Simulation summary

compound & space group & system & method & remark & result & observed \\
\hline
Sc3Pd4Sn & P4/mmm & - & r2SCAN & - & energy above hull 38 meV/atom; cohesive energy 4.84 eV/atom; states at Fermi level 0.56 per eV per atom; unenhanced Sommerfeld coefficient 10.48 mJ/(mol K²); density 7.94 g/cm³; formation energy with spin-orbit coupling -0.864 eV/atom & - \\
Y$_3$IrZn$_3$ & C2/m & - & r2SCAN & - & energy above hull 76 meV/atom; cohesive energy 3.93 eV/atom; states at Fermi level 0.77 per eV per atom; unenhanced Sommerfeld coefficient 12.67 mJ/(mol K²); density 7.13 g/cm³; formation energy with spin-orbit coupling -0.515 eV/atom & - \\
La$_2$FeAuN & P4/mmm & - & r2SCAN & - & energy above hull 93 meV/atom; cohesive energy 5.03 eV/atom; states at Fermi level 0.54 per eV per atom; unenhanced Sommerfeld coefficient 6.40 mJ/(mol K²); density 8.64 g/cm³; formation energy with spin-orbit coupling -0.888 eV/atom & - \\
La6Zn3Al & P21/m & - & r2SCAN & - & energy above hull 33 meV/atom; cohesive energy 3.43 eV/atom; states at Fermi level 0.84 per eV per atom; unenhanced Sommerfeld coefficient 19.7 mJ/(mol K²); density 6.18 g/cm³ & - \\
CsGdTe$_4$ & P4/nbm & - & r²SCAN+rVV10 & - & vibrational entropy (50 K) 63.6 J/(mol K); vibrational entropy (100 K) 141.0 J/(mol K); vibrational entropy (200 K) 236.4 J/(mol K); vibrational entropy (298 K) 294.6 J/(mol K); vibrational entropy (600 K) 397.8 J/(mol K); vibrational entropy (1000 K) 474.0 J/(mol K) & - \\
Ba2ZnTcO6 & Fm-3m & - & r2SCAN & - & energy above hull 0.0 meV/atom; cohesive energy 5.19 eV/atom; states at Fermi level 0.44 per eV per atom; unenhanced Sommerfeld coefficient 10.4 mJ/(mol K²); density 6.72 g/cm³ & - \\
Tl$_3$Ce$_2$MnS$_6$ & C2/m & - & r²SCAN+rVV10 & - & energy above hull 38 meV/atom; cohesive energy 4.49 eV/atom; states at Fermi level 0.93 per eV per atom; unenhanced Sommerfeld coefficient 26.3 mJ/(mol K²); density 6.15 g/cm³; formation energy with spin-orbit coupling -1.316 eV/atom & - \\
Ta$_3$Au & P4/mmm & - & PBEsol & - & lowest optical phonon at the zone centre (negative if imaginary) 104.7 cm⁻¹; mean linear thermal expansion coefficient at 300 K 7.537 10⁻⁶/K; mean Grüneisen parameter at 300 K 2.031; heat capacity at constant pressure at 300 K 100.68 J/(mol K); entropy at 298.15 K 166.72 J/(mol K) & - \\
amorphous Fe68Zr20P12 & - & - & r2SCAN & a learned potential made the glass & vibrational entropy at 300 K 3.64 k_B per atom; zero-point energy 36.2 meV/atom & - \\
Li$_2$TiS$_3$ & R$\bar{3}$ & - & PET-MAD, harmonic, on a structure that the potential relaxed and DFT didn't & - & ratio of the lowest phonon gap's upper edge to its lower (1 if there is no gap) by a learned potential 1; zero-point energy by a learned potential 43.3 meV per atom; vibrational entropy at 298 K by a learned potential 154.8 J/(mol K) & - \\
MoSi2-type FeAl$_2$ & - & - & r2SCAN & - & vibrational entropy (50 K) 1.5 J/(mol K); vibrational entropy (100 K) 10.2 J/(mol K); vibrational entropy (200 K) 36.6 J/(mol K); vibrational entropy (298 K) 59.7 J/(mol K); vibrational entropy (600 K) 107.4 J/(mol K); vibrational entropy (1000 K) 144.6 J/(mol K) & - \\
FeIr$_3$ & Pm$\bar{3}$m & - & PBEsol+DMFT & - & electronic heat capacity coefficient γ 14.332 mJ/(mol K²) & - \\
Ti5FeNi4 & P4/mmm & - & r2SCAN & - & energy above hull 49 meV/atom; cohesive energy 4.99 eV/atom; states at Fermi level 0.80 per eV per atom; unenhanced Sommerfeld coefficient 18.8 mJ/(mol K²); density 6.59 g/cm³ & - \\
HfGe & Fm$\bar{3}$m & - & PBEsol & - & mean linear thermal expansion coefficient at 300 K 7.869 10⁻⁶/K; mean Grüneisen parameter at 300 K 1.462; heat capacity at constant pressure at 300 K 48.06 J/(mol K); entropy at 298.15 K 69.76 J/(mol K) & - \\
ScZrNiSi$_2$ & C2/m & - & r2SCAN & - & energy above hull 0.0 meV/atom; cohesive energy 5.68 eV/atom; states at Fermi level 0.43 per eV per atom; unenhanced Sommerfeld coefficient 5.10 mJ/(mol K²); density 5.22 g/cm³ & - \\
cubic lanthanum oxide (La2O3) & Ia$\bar{3}$ & - & r2SCAN & - & volume at 300 K 18.58 Å³/atom; density at 300 K 5.82 g/cm³; static bulk modulus 119 GPa; bulk modulus at 0 K 116 GPa; bulk modulus at 300 K 115 GPa; heat capacity at constant pressure at 300 K 109.5 J/(mol K) & volume 18.62 Å³/atom (diffraction), density 5.898 g/cm³ (cubic); La2O3 (P-3m1): bulk modulus 113 GPa (powder, high-pressure equation of state), heat capacity 108.8 J/(mol K) (298.15 K, evaluated compilation) \\
SrLa$_5$Ag$_6$ & Cmmm & - & r2SCAN & - & energy above hull 14 meV/atom; cohesive energy 3.48 eV/atom; states at Fermi level 0.76 per eV per atom; unenhanced Sommerfeld coefficient 21.5 mJ/(mol K²); density 7.06 g/cm³ & - \\
TaV$_3$Ru$_6$ & P2$_1$/m & - & r2SCAN & - & energy above hull 43 meV/atom; cohesive energy 6.27 eV/atom; states at Fermi level 0.54 per eV per atom; unenhanced Sommerfeld coefficient 12.8 mJ/(mol K²); density 11.21 g/cm³; formation energy with spin-orbit coupling -0.293 eV/atom & - \\
Ba$_6$AgP & P$\bar{3}$1c & - & r2SCAN & - & energy above hull 41 meV/atom; cohesive energy 2.73 eV/atom; states at Fermi level 0.65 per eV per atom; unenhanced Sommerfeld coefficient 12.32 mJ/(mol K²); density 3.66 g/cm³ & - \\
Cu2PtGa & P4/mmm & - & r2SCAN & - & energy above hull 19 meV/atom; cohesive energy 4.41 eV/atom; states at Fermi level 0.42 per eV per atom; unenhanced Sommerfeld coefficient 3.92 mJ/(mol K²); density 12.38 g/cm³; formation energy with spin-orbit coupling -0.321 eV/atom & - \\
CaYAl$_4$ & F$\bar{4}$3m & - & r2SCAN & - & energy above hull 17 meV/atom; cohesive energy 3.88 eV/atom; states at Fermi level 0.51 per eV per atom; unenhanced Sommerfeld coefficient 7.14 mJ/(mol K²); density 3.18 g/cm³ & - \\
Sc$_4$Pt$_2$Ag$_3$ & P$\bar{3}$m1 & - & r2SCAN & - & energy above hull 74 meV/atom; cohesive energy 4.70 eV/atom; states at Fermi level 0.63 per eV per atom; unenhanced Sommerfeld coefficient 13.32 mJ/(mol K²); density 8.74 g/cm³; formation energy with spin-orbit coupling -0.680 eV/atom & - \\
CrB-type vanadium monoboride (VB) & Cmcm & - & PBEsol & - & lowest optical phonon at the zone centre (negative if imaginary) 291.1 cm⁻¹; mean linear thermal expansion coefficient at 300 K 4.900 10⁻⁶/K; mean Grüneisen parameter at 300 K 1.368; heat capacity at constant pressure at 300 K 33.30 J/(mol K); entropy at 298.15 K 23.44 J/(mol K) & heat capacity 36.02 J/(mol K) (298 K), standard entropy 29.29 J/(mol K) (298 K) \\
amorphous N$_{27}$Ni$_{54}$Zr$_{19}$ & - & - & r2SCAN & a learned potential made the glass; the alloy has partly unmixed & vibrational entropy at 300 K 3.13 k_B per atom; zero-point energy 49.6 meV/atom & - \\
FeB-type zirconium monogermanide (ZrGe) & - & - & r2SCAN & - & energy above hull 0.0 meV/atom; cohesive energy 5.66 eV/atom; states at Fermi level 0.17 per eV per atom; unenhanced Sommerfeld coefficient 0.82 mJ/(mol K²); density 7.23 g/cm³ & - \\
TiTaCo & Fddd & - & r2SCAN & - & energy above hull 123 meV/atom; cohesive energy 5.94 eV/atom; states at Fermi level 0.96 per eV per atom; unenhanced Sommerfeld coefficient 6.75 mJ/(mol K²); density 10.63 g/cm³; formation energy with spin-orbit coupling -0.158 eV/atom & - \\
Mg$_6$In$_2$Al & P$\bar{6}$2m & - & r2SCAN & - & energy above hull 11 meV/atom; cohesive energy 2.16 eV/atom; states at Fermi level 0.31 per eV per atom; unenhanced Sommerfeld coefficient 6.57 mJ/(mol K²); density 3.40 g/cm³ & - \\
Y5Rh4Au & P4/mmm & - & r2SCAN & - & energy above hull 9 meV/atom; cohesive energy 5.46 eV/atom; states at Fermi level 0.46 per eV per atom; unenhanced Sommerfeld coefficient 10.9 mJ/(mol K²); density 8.50 g/cm³; formation energy with spin-orbit coupling -0.884 eV/atom & - \\
La$_2$AlSe$_5$ & Cm & - & PET-MAD, harmonic, on a structure that the potential relaxed and DFT didn't & - & ratio of the lowest phonon gap's upper edge to its lower (1 if there is no gap) by a learned potential 1.33; zero-point energy by a learned potential 26.8 meV per atom; vibrational entropy at 298 K by a learned potential 310.4 J/(mol K) & - \\
VPd$_6$In & P4/mmm & at 2.5 GPa & PBEsol+DMFT & - & electronic heat capacity coefficient γ 29.800 mJ/(mol K²) & - \\
MnFeAl$_4$ & P4/mmm & - & PBEsol+DMFT at 600 K with a fixed double counting & - & magnetic ions' share of the states at the poorer edge of the gap by DMFT, taken as 0 if there is no gap or a wide band sets it 0.00 %; electronic heat capacity coefficient by DMFT 40.08 mJ/(mol K²) & - \\
Sc$_2$W$_4$Ga$_3$C$_3$ & C2/c & - & r2SCAN & - & energy above hull 28 meV/atom; cohesive energy 6.30 eV/atom; states at Fermi level 0.42 per eV per atom; unenhanced Sommerfeld coefficient 11.8 mJ/(mol K²); density 10.59 g/cm³; formation energy with spin-orbit coupling -0.343 eV/atom & - \\